Calculated properties

Zr4CoRh (I422) by r2SCAN -> elastic stiffness constant C11 169 GPa, elastic stiffness constant C12 146 GPa, elastic stiffness constant C13 74.6 GPa, elastic stiffness constant C33 158 GPa, elastic stiffness constant C44 25.6 GPa, elastic stiffness constant C66 31.5 GPa
Cu2HgSiTeS3 (Cm) by strained cells' levels (r2SCAN, without spin-orbit coupling) -> deformation potential Ξ of the conduction band 4.4 eV
Ba5Pt2Sn (I4/mcm) by r2SCAN -> bulk modulus B 28 GPa
hexagonal MnInO3 (P63cm), for T = 600 K by r2SCAN+U -> third-order anharmonic force in classically sampled thermal configurations as a percent of the harmonic force 23, 100 × τ_4ph⁻¹/τ_total⁻¹ for heat-carrying modes 15, percentage of lattice thermal conductivity from wave-like tunnelling 30
Pd9AuIn2 (P4/mmm) by r2SCAN -> bulk modulus B 166 GPa
ScPt2Zn (I4/mmm), -0.75% uniaxial strain along [100] by HISS -> calculated E_gap 0.0 eV
MgPd2Te (P4/mmm) by r2SCAN -> heat of formation -0.5 eV/atom
MgRu2O6 (P-31m) by r2SCAN -> zz component of the Mg electric-field-gradient tensor in its principal axis system 0.18 ×10²¹ V/m², asymmetry parameter η of the Mg EFG tensor 0.00, magnitude of C_Q(Mg) 0.864 MHz, max. NQR freq. (Mg) 0.259 MHz, zz component of the Ru electric-field-gradient tensor in its principal axis system 1.23 ×10²¹ V/m², asymmetry parameter η of the Ru EFG tensor 0.00
Mg6MnO8 (Fm-3m) by PBEsol+U -> optical dielectric constant 3.66, ionic dielectric constant 5.59, index of refraction (n) 1.91, optical anisotropy Δn 0.000, normal-incidence reflectivity from ε_∞ 0.098, electronic contribution to the polarizability 16.5 Å³ per formula unit
BaSnS2 (Pm), for T = 300 K by r2SCAN+rVV10 -> lattice thermal conductivity along the a axis within a single 100 nm grain 1.9 W/m-K, phonon thermal conductivity in the b direction inside one 100 nm grain 2.4 W/m-K, intragrain lattice thermal conductivity along c for a grain size of 100 nm 2.0 W/m-K
Y3CuSe6 (P-1) by r2SCAN+SOC -> atomic volume 25 Å^3/atom
film of platinum(111) on fluorite-type barium fluoride (111) by r2SCAN+rVV10 (remark: this method failed a lab check: a work of adhesion's change between two substrates) -> interface separation energy 0.590 J m-2, adhesion work (no more than twice the surface energy of the metal) 0.594 J m-2, wetting angle 136 °
ZrFeNiSi2 (I-4m2) by r2SCAN -> magnetic transition temperature from mean-field theory (MFT) 184 K, Curie–Weiss temperature -307 K, magnon band width 126 meV, maximum magnon propagation speed 62 km/s
Zr2TeSe (Pmc21), superlattice period 1 + 1 by r2SCAN -> volumetric mass density 7.046 g/cm3, ⟨d_NN⟩ 2.785 Å, a 3.692 Å, lattice constant b 6.857 Å, c-axis length 7.243 Å, mean separation ⟨d⟩ between tellurium and its 6 closest neighbors 2.908 Å
La2IrGa3 (Fmmm) by r2SCAN -> ε″ (interband, 0.5 eV) 92, ε″ (interband, 0.75 eV) 58, ε″ (interband, 1 eV) 34, ε″ (interband, 1.25 eV) 27, ε″ (interband, 1.5 eV) 19, ε″ (interband, 2 eV) 10
SeO2 (Pna21) by r2SCAN+rVV10 -> atomic volume 15 Å^3/atom; vs experimental value: SeO2 (P42/mbc): volume = 14.75 Å³/atom (286 K, diffraction)
Be2GeSiN4 (I-4) by G0W0 with spin-orbit coupling -> calculated E_gap 5.4 eV
sigma-phase Ta2Al, for T = 300 K by r2SCAN -> median speed of heat-carrying phonons along the highest-κ direction 1.8 km/s, median τ of heat-carrying phonons along the κ_max direction 48 ps
Y2Ni3PdGe4 (P-4m2) by r2SCAN -> elastic stiffness constant C11 209 GPa, elastic stiffness constant C12 67.8 GPa, elastic stiffness constant C13 110 GPa, elastic stiffness constant C33 202 GPa, elastic stiffness constant C44 66.3 GPa, elastic stiffness constant C66 36.1 GPa
Zr2Rh (I4/mmm) by r2SCAN -> ħω_p (intraband, unscreened) 4.11 eV, unscreened plasma energy (minimum over polarisation directions) 3.60 eV, lowest-energy plasmon 11.84 eV, absorptance averaged over the solar spectrum in the opaque limit 39 %, light transmittance τ_v of a 10 nm layer 17 %, width of the hyperbolic frequency range 0.00 eV
cubic SrTiO3 (Pm-3m) by r2SCAN -> elastic stiffness constant C33 353 GPa, elastic stiffness constant C44 122 GPa, elastic stiffness constant C66 122 GPa; vs experimental value: C44 = 121.5 GPa (cubic, single crystal, 298 K)
BaSi2 (P4332), free holes by r2SCAN + spin-orbit coupling (remark: The undoped crystal's own electrons and holes change the coefficient by 10 μV/K or more up to 10¹⁸ per cm³ at 300 K, up to 10²⁰ at 600 K and up to 10²⁰ at 900 K, and the second set's often at heavier doping and lower temperature too. Those values hang on the gap, and on giving electrons and holes the same relaxation time. r2SCAN usually makes a gap too narrow. HSE06 gives these bands a gap of 0.36 eV) -> 300 K Seebeck coefficient when doped to 1e+18 carriers per cubic centimeter 263 μV K⁻¹, 300 K Seebeck coefficient when doped to 1e+19 carriers per cubic centimeter 254 μV K⁻¹, 300 K Seebeck coefficient when doped to 1e+20 carriers per cubic centimeter 108 μV K⁻¹, 300 K Seebeck coefficient when doped to 1e+21 carriers per cubic centimeter 18 μV K⁻¹
Ca2Ni7P4 (Pmn21) by r2SCAN -> imaginary part of the interband dielectric function averaged over 800–2500 nm 37.5, volume-normalized absorption cross-section of a small spherical particle in water, averaged over λ = 700–1350 nm 6.0 μm² per μm³, volume-normalized absorption cross-section of a small spherical particle in water, averaged over λ = 400–700 nm 22.6 μm² per μm³
VRh (P4/mmm), (100) face, terminated by a half layer of Rh over V by r2SCAN -> mean in-plane tensile surface stress 0.1 N/m